[GGA-PBEsol] trigonal Li2SSnTe2 (space group P3m1): elastic stiffness constant C33 = 47.34 GPa, elastic stiffness constant C44 = 21.13 GPa, isotropic Poisson ratio (VRH) = 0.344, polycrystalline longitudinal sound velocity = 3.075 km s⁻¹, polycrystalline transverse sound velocity = 1.498 km s⁻¹, θD from the mean sound velocity = 176.5 K
[GGA-PBEsol] hexagonal AlC2V4Zn (space group P-6m2): elastic stiffness constant C33 = 303.7 GPa, elastic stiffness constant C44 = 121.0 GPa, isotropic Poisson ratio (VRH) = 0.219, polycrystalline longitudinal sound velocity = 7.762 km s⁻¹, polycrystalline transverse sound velocity = 4.656 km s⁻¹, θD from the mean sound velocity = 675.9 K
[GGA-PBEsol] rhombohedral CdY (space group R-3m): elastic stiffness constant C33 = 126.8 GPa, elastic stiffness constant C44 = 26.30 GPa, highest zone-center phonon frequency of the computed cell = 140.8 cm⁻¹, isotropic Poisson ratio (VRH) = 0.298, polycrystalline longitudinal sound velocity = 3.966 km s⁻¹, polycrystalline transverse sound velocity = 2.128 km s⁻¹
[vdW-DF3-opt2] monoclinic Ni3Sn4 (space group C2/m): elastic stiffness constant C33 = 169 GPa, elastic stiffness constant C44 = 62.5 GPa, elastic stiffness constant C66 = 48.1 GPa
[GGA-PBEsol] trigonal Ga2GeNi2 (space group P-3m1): elastic stiffness constant C33 = 267.8 GPa, elastic stiffness constant C44 = 66.79 GPa, Drude ħω_p (rms average over x, y and z) = 4.985 eV, ħω_p,ab = 5.523 eV, Drude ħω_p (c-axis component) = 3.680 eV, directionally averaged resistivity–mean free path product = 15.20 10⁻¹⁶ Ω m²
[r2SCAN+D3] alpha-Ti (space group P63/mmc): elastic stiffness constant C33 = 204 GPa, elastic stiffness constant C44 = 52.5 GPa, elastic stiffness constant C66 = 52.5 GPa; vs experiment: C33 180.7 GPa (single crystal, 300 K), C44 47 GPa (hcp alpha, single crystal, ultrasonic), C66 35.2 GPa (hexagonal, single crystal, 298 K)
[HSE] orthorhombic Br3CsPb (space group Pnma): elastic stiffness constant C33 = 21.8 GPa, elastic stiffness constant C44 = 5.4 GPa, elastic stiffness constant C66 = 6.5 GPa
[LAK] rhombohedral CCoO3 (space group R-3c): elastic stiffness constant C33 = 160 GPa, elastic stiffness constant C44 = 49.7 GPa, elastic stiffness constant C66 = 62.3 GPa
[optB88-vdW] cubic BH4Rb (space group F-43m): elastic stiffness constant C33 = 39.0 GPa, elastic stiffness constant C44 = 5.2 GPa, elastic stiffness constant C66 = 5.2 GPa
[r²SCAN] AlCNb2 MAX phase: elastic stiffness constant C33 = 311 GPa, elastic stiffness constant C44 = 147 GPa, elastic stiffness constant C66 = 110 GPa
[r2SCAN+D3(BJ)] trigonal NbPtSSe3 (space group P3m1): elastic stiffness constant C33 = 35.84 GPa, elastic stiffness constant C44 = 14.65 GPa, isotropic Poisson ratio (VRH) = 0.247
[r2SCAN+D3] CsCl-type BrCs: elastic stiffness constant C33 = 32.1 GPa, elastic stiffness constant C44 = 9.6 GPa, elastic stiffness constant C66 = 9.6 GPa; vs experiment: C44 7.47 GPa (single crystal, 300 K, adiabatic, ultrasonic)
[r2SCAN+D4] hexagonal BaO9Si3Ti (space group P-6c2): elastic stiffness constant C33 = 225 GPa, elastic stiffness constant C44 = 59.4 GPa, elastic stiffness constant C66 = 64.0 GPa
[revTPSS] zircon-type O4PTm: elastic stiffness constant C33 = 379 GPa, elastic stiffness constant C44 = 81.3 GPa, elastic stiffness constant C66 = 19.9 GPa; vs experiment: C44 67 GPa (zircon, earlier measurement), C66 16 GPa (zircon, earlier measurement)
[r²SCAN] MAX-phase CGeTi2: elastic stiffness constant C33 = 315 GPa, elastic stiffness constant C44 = 125 GPa, elastic stiffness constant C66 = 111 GPa
[GGA-PBEsol] tetragonal MgSiTe4Tl2 (space group I-42m): elastic stiffness constant C33 = 59.60 GPa, elastic stiffness constant C44 = 13.60 GPa, isotropic Poisson ratio (VRH) = 0.295, polycrystalline longitudinal sound velocity = 2.562 km s⁻¹, polycrystalline transverse sound velocity = 1.381 km s⁻¹, θD from the mean sound velocity = 147.4 K